Calculated properties

ZrNbGa (space group I4/mmm) was studied in DFT (r2SCAN), where its cell volume per atom equals 19 Å3/atom.
Cs2TlP (space group Imm2) was studied in r2SCAN+rVV10, where its cell volume per atom equals 42 Å3/atom.
B3 aluminum monophosphide was studied in r2SCAN-L, where its cell volume per atom equals 20 Å3/atom.
Zr3CoAu5Al3 (space group Imm2) was studied in r2SCAN+rVV10, where its cell volume per atom equals 17 Å3/atom.
Within r2SCAN+rVV10, Cu2Pd3Te4 (space group P-3m1) is found to have a cell volume per atom of 21 Å3/atom.
C14H10F2N2 (space group P21/c) was studied in r2SCAN+rVV10, where its cell volume per atom equals 10 Å3/atom.
TlMn2Br6 (space group P-31m) was studied in r2SCAN+U+rVV10, where its cell volume per atom equals 30 Å3/atom.
A random alloy of CaLu0.25Al1.75O4 (space group Pnma) was studied in DFT (r2SCAN), where its cell volume per atom equals 10 Å3/atom.
LiYbAg2P2 (space group P-3m1) was studied in PET-OMat-S (machine-learned potential), where its cell volume per atom equals 17 Å3/atom.
CePm2SmN4 (space group P2/m) was studied in DFT (r2SCAN), where its cell volume per atom equals 16 Å3/atom.
Cs2AmTe3O12 (space group R-3m) was studied in DFT (r2SCAN), where its cell volume per atom equals 16 Å3/atom.
When unstrained Zn2SiO4 (R-3) is measured, the volume is 12.42 Å³/atom (diffraction). Within DFT (r2SCAN), zinc orthosilicate (space group I-42m) (uniaxial strain ε = +0.5% along [001]) is found to have a cell volume per atom of 12 Å3/atom.
Na2AgRhBr6 (space group R3) was studied in r2SCAN+rVV10, where its cell volume per atom equals 26 Å3/atom.
TaRuRhCu (space group Pmmm) was studied in DFT-PBEsol, where its cell volume per atom equals 14 Å3/atom.
Within DFT (r2SCAN), TlLaSe2 (space group R-3m) is found to have a cell volume per atom of 32 Å3/atom.
K3Bi3Ti4V2O18 (space group Pm) was studied in DFT (r2SCAN), where its cell volume per atom equals 13 Å3/atom.
CaRhO6Cl (space group P312) was studied in LAK, where its cell volume per atom equals 12 Å3/atom.
ScGaAl2N4 (space group R3m) (+1.5% biaxial strain in the (0001) plane) was studied in PET-OMAD-S+D3(BJ) (machine-learned potential), where its cell volume per atom equals 12 Å3/atom.
GdRh3C (space group Pm-3m) was studied in DFT (r2SCAN), where its cell volume per atom equals 14 Å3/atom.
NiRh3 (space group P63/mmc) was studied in DFT (r2SCAN), where its cell volume per atom equals 13 Å3/atom.
Within r2SCAN+D3(BJ), TeAsBr (space group P21/m) is found to have a cell volume per atom of 29 Å3/atom.
CaTiBi3 (space group Pbcm) was studied in r2SCAN+rVV10, where its cell volume per atom equals 28 Å3/atom.
RbK5As2 (space group P3m1) was studied in r2SCAN+rVV10, where its cell volume per atom equals 37 Å3/atom.
AlSn3C3N (space group Pm) was studied in DFT (LDA), where its cell volume per atom equals 14 Å3/atom.
Within DFT (r2SCAN), CuGeF6 (space group P21/c) is found to have a cell volume per atom of 11 Å3/atom.
Within DFT (r2SCAN), LiNbIrAl (space group P42/mmc) is found to have a cell volume per atom of 15 Å3/atom.
In the lab, Fe3Ga (Pm-3m) at ambient pressure shows a volume of 12.67 Å³/atom (diffraction). Within rMS-RPBEl, D03 Fe3Ga (space group Fm-3m) (P = 6 GPa) is found to have a cell volume per atom of 11 Å3/atom.
Fr8AmO6 (space group R-3) was studied in r2SCAN+rVV10, where its cell volume per atom equals 30 Å3/atom.
Within DFT-PBEsol, Ca2HgF6 (space group Immm) (+2.4% equibiaxial strain in (001)) is found to have a cell volume per atom of 14 Å3/atom.
Within BEEF-vdW, HfTiSe2Te2 (space group Pm) is found to have a cell volume per atom of 28 Å3/atom.
BaPd2Sb (space group R-3m) was studied in PET-OMAD-S (machine-learned potential), where its cell volume per atom equals 25 Å3/atom.
Mg8Ag6In (space group R-3) was studied in DFT (r2SCAN), where its cell volume per atom equals 21 Å3/atom.